Formula & Space group & System & Theory & Remark & Electronic specific heat coefficient [mJ/(mol K²)] & expt. \\
\hline
GaCo$_2$Ru & Fm$\bar{3}$m & - & PBEsol+DMFT & - & 107.56 & - \\
V$_2$TaC & Cmcm & - & PBEsol+DMFT & - & 4.492 & - \\
Nb4W3Mo2 & P-3m1 & - & PBEsol+DMFT & - & 10.701 & - \\
IrRuCaSi$_2$ & I$\bar{4}$m2 & (100) slab, film thickness 4.1 Å & PBEsol+DMFT & - & 10.020 & - \\
Al$_3$V$_2$ & C2/m & - & PBEsol+DMFT & - & 5.605 & - \\
Pd5Cu4 & I4/mmm & (110) surface, 5.7 Å film & PBEsol+DMFT & - & 9.810 & - \\
Ir$_7$V & Fm$\bar{3}$m & - & PBEsol+DMFT & - & 15.432 & - \\
IrRuVSi$_3$ & Pmm2 & - & PBEsol+DMFT & doubtful: differences from other cells or methods may come from unequal k-meshes, smearings or other settings & 9.942 & - \\
FeMo$_3$Ta$_2$ & R$\bar{3}$m & - & PBEsol+DMFT & - & 32.580 & - \\
Sn$_5$Ni$_4$Ge$_3$ & P$\bar{4}$3m & uniaxial [001] strain of +1.6% & PBEsol+DMFT & - & 9.18 & - \\
Al$_2$Cu$_4$TiSc & P4/mmm & - & PBEsol+DMFT & - & 5.448 & - \\
Au$_2$Pd$_5$V & I4/mmm & - & PBEsol+DMFT & - & 28.400 & - \\
Rh$_2$W & Immm & - & PBEsol+DMFT & - & 7.266 & - \\
LaNiSnN & P4/nmm & - & PBEsol+DMFT & - & 5.284 & - \\
Ti2Co & I4/mmm & +2.4% uniaxial strain along [110] & PBEsol+DMFT & - & 9.369 & Ti2Co (Fd-3m): Sommerfeld coefficient 5.85 mJ/(mol K²) (by heat capacity, on a single crystal) \\
Ni$_3$PtCo$_2$ & P3m1 & -1.2% isotropic strain within the (0001) plane & PBEsol+DMFT & - & 108.24 & - \\